First-principles data

r²SCAN gives Sr2RhZrO6 (C2/m) an energy above hull of 0.0 meV/atom, a cohesive energy of 5.91 eV/atom, a states at Fermi level of 0.38 per eV per atom, an unenhanced Sommerfeld coefficient of 8.9 mJ/(mol K²) and a density of 5.98 g/cm³. r²SCAN predicts that Ga2La5P (#62) has an energy above hull of 53 meV/atom, a cohesive energy of 4.37 eV/atom, a states at Fermi level of 0.73 per eV per atom, an unenhanced Sommerfeld coefficient of 13.68 mJ/(mol K²) and a density of 6.01 g/cm³. r²SCAN gives N7ScSi4Sr (#186) a vibrational entropy (50 K) of 6 J/(mol K), a vibrational entropy (100 K) of 32 J/(mol K), a vibrational entropy (200 K) of 100 J/(mol K), a vibrational entropy (298 K) of 168 J/(mol K), a vibrational entropy (600 K) of 337 J/(mol K) and a vibrational entropy (1000 K) of 488 J/(mol K). r2SCAN, quasi-harmonic to first order, at constant pressure, with the electrons' part, if any gives Nd3S4 (I-43d) a heat capacity at constant pressure at 300 K by r2SCAN of 177.1 J/(mol K). r2SCAN+rVV10 gives Ag6Cu6Sb4Se12Te (#217) an energy above hull of 93 meV/atom, a cohesive energy of 3.21 eV/atom, a states at Fermi level of 0.82 per eV per atom, an unenhanced Sommerfeld coefficient of 56.3 mJ/(mol K²), a density of 5.94 g/cm³ and a formation energy with spin-orbit coupling of -0.102 eV/atom. r²SCAN predicts that Co3Ni5 (Pmm2) has an energy above hull of 33 meV/atom, a cohesive energy of 4.67 eV/atom, a states at Fermi level of 1.13 per eV per atom, an unenhanced Sommerfeld coefficient of 21.20 mJ/(mol K²) and a density of 9.23 g/cm³. PBEsol+DMFT gives LaNi2P2 (#139) (at 2.5 GPa) an electronic heat capacity coefficient γ of 4.735 mJ/(mol K²). In the lab, LaNi2P2 (I4/mmm) shows a Sommerfeld coefficient of 7.4 mJ/(mol K²) (at low temperatures, from the heat capacity, on a polycrystal). r²SCAN gives Mg3Sn2Sr (#12) an energy above hull of 51 meV/atom, a cohesive energy of 2.65 eV/atom, a states at Fermi level of 0.33 per eV per atom, an unenhanced Sommerfeld coefficient of 4.62 mJ/(mol K²), a density of 4.01 g/cm³ and a formation energy with spin-orbit coupling of -0.414 eV/atom. r²SCAN gives orthorhombic GaLuO3 a vibrational entropy (50 K) of 7.0 J/(mol K), a vibrational entropy (100 K) of 25.0 J/(mol K), a vibrational entropy (200 K) of 65.0 J/(mol K), a vibrational entropy (298 K) of 100.0 J/(mol K), a vibrational entropy (600 K) of 176.0 J/(mol K) and a vibrational entropy (1000 K) of 237.0 J/(mol K). r2SCAN+U gives NpPuO6Br2 (C2/m) an energy above hull of 141 meV/atom, a states at Fermi level of 0.29 per eV per atom, an unenhanced Sommerfeld coefficient of 6.9 mJ/(mol K²), a density of 5.77 g/cm³ and a states at Fermi level with spin-orbit coupling of 0.32 per eV per atom. r2SCAN+U predicts that CaFe3O13P3 (#11) has an isochoric heat capacity (50 K) of 44 J/(mol K), an isochoric heat capacity (100 K) of 132 J/(mol K), an isochoric heat capacity (200 K) of 260 J/(mol K), an isochoric heat capacity (298 K) of 334 J/(mol K), an isochoric heat capacity (600 K) of 436 J/(mol K) and an isochoric heat capacity (1000 K) of 472 J/(mol K). r²SCAN gives Pd5Zn3 (#65) an energy above hull of 17 meV/atom, a cohesive energy of 3.61 eV/atom, a states at Fermi level of 0.28 per eV per atom, an unenhanced Sommerfeld coefficient of 5.36 mJ/(mol K²) and a density of 10.6 g/cm³. r²SCAN predicts that BaSr2Zn2 (#12) has an energy above hull of 67 meV/atom, a cohesive energy of 1.81 eV/atom, a states at Fermi level of 0.92 per eV per atom, an unenhanced Sommerfeld coefficient of 10.85 mJ/(mol K²) and a density of 3.80 g/cm³. r2SCAN+rVV10 predicts that Ba2Bi2Sn (#71) has an energy above hull of 42 meV/atom, a cohesive energy of 3.48 eV/atom, a states at Fermi level of 0.45 per eV per atom, an unenhanced Sommerfeld coefficient of 5.35 mJ/(mol K²), a density of 7.16 g/cm³ and a formation energy with spin-orbit coupling of -0.874 eV/atom. r2SCAN+U+rVV10 predicts that Ag3Cl7Mn (#8) has an energy above hull of 91 meV/atom, a states at Fermi level of 0.43 per eV per atom, an unenhanced Sommerfeld coefficient of 11.2 mJ/(mol K²) and a density of 3.90 g/cm³. a learned potential, harmonic, on a structure that the potential relaxed and DFT didn't gives OSiTi3 (#63) (element: Si) a ratio of the lowest phonon gap's upper edge to its lower (1 if there is no gap) by a learned potential of 1.07, a zero-point energy by a learned potential of 57.8 meV per atom, a vibrational entropy at 298 K by a learned potential of 95.5 J/(mol K), a mean frequency of Si's vibrations by a learned potential of 339 cm⁻¹ and a root-mean-square displacement of Si along one axis at 298 K by a learned potential of 0.064 Å.